Calculated properties

Sm-type metallic lithium; HSE03; N(E) within ~0.2 eV of EF 0.432 states/eV per atom; ⟨vF⟩ 8.761 10⁵ m/s; energy relative to the body-centred cubic (bcc) structure -5.41 meV per atom
Pt5Y in Cmmm, orthorhombic; r2SCAN; electronic density of states N(EF) with SO coupling 0.94 per eV per atom; atomisation energy per atom including spin-orbit effects 5.61 eV/atom
ordered ZnI1.5Br0.5 in Cmc21, orthorhombic, Cr incorporated on the Zn sublattice; the study of a defect (r2SCAN+rVV10, against HSE06's band edges); defect formation energy E_f (EF at midgap, most favorable chemical potentials) 1.25 eV
Co5Ta in Cmmm, orthorhombic; r2SCAN; a-axis length 3.559 Å; unit-cell edge length b 10.99 Å; c lattice constant 3.573 Å; ρ_calc 11.30 g/cc; average distance from each atom to its closest neighbor 2.457 Å; mean nearest-neighbour (NN) distance of tantalum for a coordination number of 12 2.590 Å
Pd3NiY4As4 in Pm, monoclinic; PBEsol (remark: doubtful: the cell and its end members may not have kept one structure); ΔH_mix relative to YPdAs (Pnma) and YNiAs (Pnma) 19.41 meV per atom
Ni4CaGe in Cmmm, orthorhombic; r2SCAN; interband part of Im ε(ω) at a photon energy of 0.5 eV 106; interband part of Im ε(ω) at a photon energy of 0.75 eV 66; interband part of Im ε(ω) at a photon energy of 1 eV 43; interband part of Im ε(ω) at a photon energy of 1.25 eV 29; interband part of Im ε(ω) at a photon energy of 1.5 eV 25; interband part of Im ε(ω) at a photon energy of 2 eV 18
gamma′-tetracobalt nitride, +1.5% biaxial strain in the (001) plane; GAM; total magnetic moment per atom 1.4 μ_B/atom
Li2Co3MnO8 in C2/m; r2SCAN+U; E_f -1.6 eV/atom
MoScB4 in P6/mmm, hexagonal; r2SCAN; free-carrier plasma frequency 5.68 eV; vF,rms 6.21 ×10⁵ m/s; λ × ρ0 9.99 ×10⁻¹⁶ Ω m²; min. plasma freq. 4.90 eV; largest principal plasma frequency 6.04 eV; ρ × λ (best axis) 9.09 ×10⁻¹⁶ Ω m²
InHg2AgSe4 in I-42m, tetragonal; r2SCAN+rVV10; bulk elastic modulus 51 GPa
ZnTi4Hf in P4/mmm, tetragonal; r2SCAN; free-carrier plasma frequency 3.78 eV; vF,rms 2.81 ×10⁵ m/s; λ × ρ0 10.4 ×10⁻¹⁶ Ω m²; min. plasma freq. 3.27 eV; largest principal plasma frequency 4.00 eV; ρ × λ (best axis) 8.91 ×10⁻¹⁶ Ω m²
Rb4La3BiS8 in R-3m; r2SCAN+rVV10; energy above the convex hull 0.0 meV per atom; cohesive energy of the solid 4.57 eV/atom; ρ_calc 4.26 g/cc; DFT+SOC formation energy -1.854 eV/atom
TaLi7O6 in R3, rhombohedral, +0.75% shear strain between [0001] and [11-20]; PBEsol; computed smallest direct gap 4.664 eV
GaTaSc in P4/nmm, tetragonal; SevenNet-l3i5 (machine-learned potential); bulk elastic modulus 74 GPa
α-mercury(II) iodide in P42/nmc, tetragonal; r2SCAN+rVV10 shifted to the HSE06 gap; refractive index n (λ → ∞) 2.34; optical permittivity ε_opt 5.48; optical constant n at 589 nm 2.65; Δn (long-wavelength limit) 0.053; birefringence (λ = 589 nm) 0.036; direct absorption onset at α = 1 μm⁻¹ 2.09 eV; vs measured: refractive index 2.45 (at 589 nm, lower of two listed values), size of the birefringence 0.293 (tetragonal, at 589 nm)
Zr3Pd4Bi2Sb2 in I-42m, electrons; r2SCAN+SOC (remark: The undoped crystal's own electrons and holes change the coefficient by 10 μV/K or more up to 10¹⁸ per cm³ at 600 K and up to 10¹⁹ at 900 K, and the second set's often at heavier doping and lower temperature too. Those values hang on the gap, and on giving electrons and holes the same relaxation time. HSE06 gives these bands a gap of 0.58 eV); S at carrier concentration 1e+18 cm⁻³ and T = 300 K -372 uV/K; S at carrier concentration 1e+19 cm⁻³ and T = 300 K -186 uV/K; S at carrier concentration 1e+20 cm⁻³ and T = 300 K -88 uV/K; S at carrier concentration 1e+21 cm⁻³ and T = 300 K -59 uV/K
ZrCu3Cs2F12 (0001) in R-3m, rhombohedral, outermost layer Cs, subsurface 3 F, from the bulk band edges; HSE06; surface electron affinity (EA) 3.3 eV
HfSi2O6 in C2; r2SCAN; atomic volume 15 Å³/atom
HgH2S in C2/m; r2SCAN+rVV10; atomic volume 18 Å³/atom
AgTiO(AsO4) in C2/c; r2SCAN shifted to the HSE06 gap; refractive index n at 589 nm for polarisation normal to (100) 2.06; nb(589 nm) 2.10; refractive index n in the crystallographic c direction at λ = 589 nm 2.38
ordered Hf0.5Ti0.5Zn2 in Pmmm, orthorhombic; r2SCAN; Néel temperature TN 103 K; mean-field transition temperature TMF 149 K; Curie–Weiss θ 89 K; bandwidth of spin-wave excitations 126 meV; maximum magnon velocity v_max 27 km s⁻¹
W4V2O17 in C2/m, monoclinic, pH: 7; a Pourbaix diagram (r2SCAN, with tabulated energies of ions and oxides); Gibbs free energy relative to the stable Pourbaix phases at 1.23 V and pH 7 0.15 eV/atom; fraction of non-O, non-H atoms dissolved or released as gas at pH 7 and 1.23 V 100 %; V(O-containing solid products)/V(parent) at pH 7, E = 1.23 V 0.0
PdRhGe2 in P21/m, monoclinic; r2SCAN; unscreened Drude plasma frequency ħω_p 3.75 eV; unscreened plasma energy (minimum over polarisation directions) 2.72 eV; lowest plasmon excitation energy 18.77 eV; total solar absorptance of an opaque surface 48 %; VLT (10 nm film) 23 %; bandwidth of hyperbolic dispersion 0.00 eV
ordered BeGe0.5Si0.5As2 in I-4, tetragonal, Si antisite on the Ge site, in the growth that favours it most; r2SCAN with HSE06 band edges; formation energy with the Fermi level at midgap 0.01 eV